formula; space group; case; functional; result; experimental value
Cs2K2RuO4; C2/m; at 300 K; r2SCAN; "κL along a 1.1 W/m-K; κ_lat (b axis) 1.5 W/m-K; κ_lat (c axis) 1.1 W/m-K"; -
NiTi2; I4/mmm; -; HISS; atomic volume 14.3 Å^3/atom; NiTi2 (Fd-3m): volume 15.11 Å³/atom (diffraction)